Computed values

compound, symmetry, case, method, result, experiment
γ-InSe, -, -, r²SCAN and r²SCAN+rVV10, refractive index n_⊥ for polarisation normal to c 2.710; refractive index for polarisation parallel to the c-axis 2.643, -
Sr4Pd3Ag, Pmm2, -, r2SCAN, E_f -0.54 eV atom⁻¹, -
Na5Pr4Si4O16F, I-4, "F on O's site, site 8g at 0.2 0.77 0.05", r²SCAN with HSE06 band edges, zero-phonon line for hole capture in charge state -1 4.85 eV; E_rel (h⁺ capture at q = -1) 1.47 eV; average vibrational quantum for hole capture by a center of charge -1 73 meV; lower limit on the Huang–Rhys factor for hole capture by a center of charge -1 20.1; crossing-point barrier for nonradiative multiphonon hole capture by the center in charge state -1 1.95 eV; peak emission energy E_em for hole capture at charge -1 (if radiative) 3.38 eV, -
LaMo3(BO3)4, R32, -, r²SCAN+U shifted to the HSE06 gap, n_⊥c (λ = 589 nm) 2.01; refractive index at 589 nm for light polarized along c 1.93, -
Cs2TlGdF6, Fm-3m, -, r2SCAN, J_s 0.35 T, -
CdZn3O4, P-4m2, uniaxially strained by -0.5% along [001], HSE06, theoretical minimum direct energy gap 1.832 eV; strain energy 0.056 meV atom⁻¹; uniaxial stress σ (positive in tension) -0.270 GPa, "CdZn3O4 (alloy, P63mc): band gap = 2.46 eV (film, near-band-edge luminescence)"
rock-salt SiTe, -, -, r²SCAN+rVV10, bulk modulus K 57 GPa, -
SmPdSb2, P4/nmm, -, r2SCAN, number of electrons in occupied 5p states per Sb atom 3.4; occupied Sb 5p band center relative to the Fermi level -3.04 eV, -
CaTiTeO6, P-31c, temperature: 300 K, r2SCAN, median mean free path of heat carriers 29 nm; median heat-carrier speed 3.2 km/s; median lifetime of heat-carrying phonons 9.9 ps, -
Mg2Mn3ScS8, C2/m, "neutral S vacancy, Wyckoff 4i, x = 0.24, y = 0, z = 0.22, sulfur-rich growth", r2SCAN, defect formation energy without geometry optimisation 2.07 eV; change in net magnetisation -0.6 μB, -
FeVSbO6, P42nm, temperature: 300 K, r²SCAN+U, cubic anharmonic force as a percentage of the harmonic force at classical thermal displacements 14; percentage share of four-phonon interactions in the scattering of heat-conducting phonons 4; 100 × κ_C/(κ_P + κ_C) 4, -
LaYAsSe, R3m, -, r²SCAN+rVV10, bulk modulus K 78 GPa, -
Dy2W3O12, C2/c, -, r2SCAN, m_e* 2.70 m_0, -
Sr2MgAg, R3m, -, HSE06, wavenumber of the lowest-lying optical phonon at the Brillouin zone centre (negative if imaginary) 68.38 cm-1, -
Ag2GeO3(001)/CaF2(110) interface, -, -, r²SCAN+rVV10 with HSE06 band edges, barrier height for holes going from Ag2GeO3 to CaF2 3.92 eV; barrier height for electrons going from CaF2 to Ag2GeO3 -4.34 eV, -
MnNpCl5, C2/c, -, HSE06, theoretical direct band gap 3.63 eV, -